Table 9. First electron affinity of some elements
Element	EA (eV)
yttrium	0.31